{"formula": "Ca₂ZnP₂", "sg": "Cmc2₁", "case": "CB electrons", "xc": "HSE06 + SOC", "thermopower at 600 K for a doping level of 1e+18 cm⁻³ [μV K⁻¹]": -503, "thermopower at 600 K for a doping level of 1e+19 cm⁻³ [μV K⁻¹]": -308, "thermopower at 600 K for a doping level of 1e+20 cm⁻³ [μV K⁻¹]": -136, "thermopower at 600 K for a doping level of 1e+21 cm⁻³ [μV K⁻¹]": -68}
{"formula": "Cs₂Rb₄ZnFeO₅", "sg": "Cm", "xc": "r2SCAN+U", "atomic volume [Å3/atom]": 23.1}
{"formula": "Ba2CuWO6", "sg": "I4/mmm", "case": "at 600 K", "xc": "r2SCAN meta-GGA", "3rd-order/2nd-order force ratio in percent for thermal displacements with classical statistics": 24, "100 × τ_4ph⁻¹/τ_total⁻¹ for heat-carrying modes": 17, "100 × κ_C/(κ_P + κ_C)": 17}
{"formula": "Ba2Ir3Pt", "sg": "R-3m", "xc": "LDA (VWN)", "density of states within about 0.4 eV of the Fermi energy [states/eV per atom]": 0.844}
{"formula": "Y₂C/β-Ga₂O₃ (100) Schottky contact", "xc": "r2SCAN with HSE06 band edges", "remark": "this method failed its lab check", "E_c − E_F at the interface [eV]": 0.07, "E_F − E_v at the interface [eV]": 4.11}
{"formula": "ordered Sn₀.₂₅Si₀.₃₇₅Ge₀.₃₇₅", "sg": "Pm", "xc": "HSE06 hybrid DFT", "remark": "doubtful", "CBM effective mass [m₀]": 0.12}
{"formula": "Cr₅Al", "sg": "Cmmm", "xc": "r2SCAN meta-GGA", "c-axis hole mass m_h,c [m₀]": 0.30, "hole mass along the a-axis [m₀]": 0.31, "m_h* along b [m₀]": 0.78}
{"formula": "Sr₅As₄", "sg": "Cmce", "xc": "r2SCAN+rVV10", "average on-site IFC (Sr) [N/m]": 69, "average on-site IFC (As) [N/m]": 80}
{"formula": "WNi₆Ir", "sg": "Fmmm", "xc": "r2SCAN meta-GGA", "resistivity–mean free path product along the worst axis [×10⁻¹⁶ Ω m²]": 16.3}
{"formula": "Ca₂CrNbO₆ (101̄) surface", "sg": "P2₁/c", "xc": "r2SCAN meta-GGA", "surface energy σ [J/m^2]": 1.52}
{"formula": "Mn5Si3-type Zr₅Si₃", "sg": "P6₃/mcm", "xc": "r2SCAN meta-GGA", "magnetization M [μ_B/atom]": 0.00}
{"formula": "Sr₂CuAu₃Ge₄", "sg": "P4̄m2", "xc": "r2SCAN meta-GGA", "Bader volume averaged over Sr sites [Å^3]": 18.6, "Bader volume averaged over Cu sites [Å^3]": 16.3, "Bader volume averaged over Au sites [Å^3]": 25.5, "Bader volume averaged over Ge sites [Å^3]": 19.6}
{"formula": "P-3m1 Mg3Sb2(0001) on Pnma MoO3(100)", "xc": "r2SCAN+rVV10", "ideal work of separation (W_sep) [J/m^2]": 1.31, "shortest interatomic distance across the interface [angstrom]": 1.95, "interface dipole barrier [eV]": -3.07}
{"formula": "K₂PtCl₄", "sg": "P4/mmm", "xc": "r2SCAN meta-GGA", "remark": "without LO-TO splitting", "highest-frequency Γ mode without LO–TO splitting [1/cm]": 329, "experiment": "highest zone-centre phonon = 333 cm⁻¹ (powder, Raman)"}
{"formula": "tetragonal scheelite BiVO₄", "case": "Vac_Bi defect", "xc": "r2SCAN with HSE06 band edges", "no-phonon line energy for electron trapping by the defect in charge state +3 [eV]": 2.95, "classical energy barrier to non-radiative electron capture by the defect in charge state +3 [eV]": 0.02}
{"formula": "PtSnSe₄", "sg": "P2/m", "case": "at T = 600 K", "xc": "r2SCAN+rVV10", "frequency at which the normalised accumulated lattice thermal conductivity reaches 50% [1/cm]": 56, "frequency at which the normalised accumulated lattice thermal conductivity reaches 90% [1/cm]": 109}